First-principles data

[PBEsol+DMFT] NiZnTe (P4/nmm): maximum long-time d-shell magnetic moment in the paramagnetic phase = 0.017 μB, instantaneous d-shell moment (maximum over sites) = 0.877 μB, quasiparticle mass enhancement = 1.183
[r2SCAN+U shifted to the HSE06 gap] BaMo2O2(P2O7)2 (P2_1/c): static refractive index n(0) = 1.81, electronic contribution to the dielectric constant = 3.26, index of refraction n for 589 nm light = 1.84, optical anisotropy Δn in the long-wavelength limit = 0.106, birefringence value (Δn) at λ = 589 nm = 0.116, Abbe no. = 30
[r2SCAN meta-GGA] BaNi2Al9 (P6/mmm): elastic tensor component C11 = 149 GPa, elastic tensor component C12 = 67.9 GPa, elastic tensor component C13 = 42.5 GPa, elastic tensor component C33 = 169 GPa, elastic tensor component C44 = 62.5 GPa
[r2SCAN meta-GGA] Ga4SbAs3 (P6_3mc): Debye temperature from elastic constants = 322.3 K
[r2SCAN meta-GGA] Rb5SiO4(OH) (C2/m): average frequency weighted by the Rb partial VDOS = 88 cm^-1, average frequency weighted by the H partial VDOS = 1518 cm^-1, average frequency weighted by the Si partial VDOS = 560 cm^-1, average frequency weighted by the O partial VDOS = 367 cm^-1
[HSE06+SOC] ZnWO4 (C2/c), electron transport: 300 K Seebeck coefficient when doped to 1e+18 carriers per cubic centimeter = -662 μV K⁻¹, 300 K Seebeck coefficient when doped to 1e+19 carriers per cubic centimeter = -464 μV K⁻¹, 300 K Seebeck coefficient when doped to 1e+20 carriers per cubic centimeter = -268 μV K⁻¹, 300 K Seebeck coefficient when doped to 1e+21 carriers per cubic centimeter = -102 μV K⁻¹
[HSE12] CaZn2S3 (C2/m): calculated bandgap energy = 3.0 eV
[HSE06 hybrid DFT] RhNi3Al4 (P4/mmm), (110) face, 10.2 Å thick film: DOS within ~0.2 eV of E_F = 0.350 states/eV per atom
[r2SCAN+rVV10] non-crystalline 50.6SiO2-20.5Al2O3-28.9SrO (mol%) (remark: a learned potential made the glass): optical relative permittivity ε_opt = 2.54, relative permittivity ε_r (static) = 7.93
[r2SCAN+SOC] CrPtPd6 (P4/mmm): DOS within ~0.2 eV of E_F = 1.328 states/eV per atom, maximum atom-resolved spin moment = 3.361 μB, largest single-atom μ_orb (magnitude) = 0.080 μB
[HSE06 hybrid DFT] ZnSe(110)/CuAlSe2(110) junction: E_v(film) - E_v(substrate) = -0.57 eV
[HSE06 hybrid DFT] RbMg4P2Sb (P4/mmm): calculated bandgap energy = 1.6 eV
[r2SCAN meta-GGA] Pr3Pt2 (R-3): R at λ = 450 nm = 44 %, R at λ = 550 nm = 55 %, R at λ = 633 nm = 61 %, R at λ = 650 nm = 61 %
[r2SCAN meta-GGA] Sc0.5Y0.5O1.09N0.27 on GaN (remark: a learned potential made the glass): gate dielectric density = 4.328 g/cm³, high-frequency dielectric constant of the insulator = 4.485
[r2SCAN with HSE06 band edges] BaGa2Ge2O8 (P2_1/c), K_Ba, under the most favorable growth conditions for the defect (remark: further charges may be stable): E_f(q = +1, E_F = E_VBM) = 2.87 eV, E_f(q = 0, E_F = E_VBM) = 2.00 eV, E_f(q = -1, E_F = E_VBM) = 3.60 eV
[r2SCAN meta-GGA] ZrPd2Ga (Fm-3m): ρ = 9.423 g/cm³, average nearest-neighbor distance = 2.776 angstrom, unit cell dimension a = 6.411 angstrom, mean bond length between the Ga site and its 8 nearest neighbours = 2.776 angstrom; vs observed: a = 6.375 Å (polycrystal, powder XRD)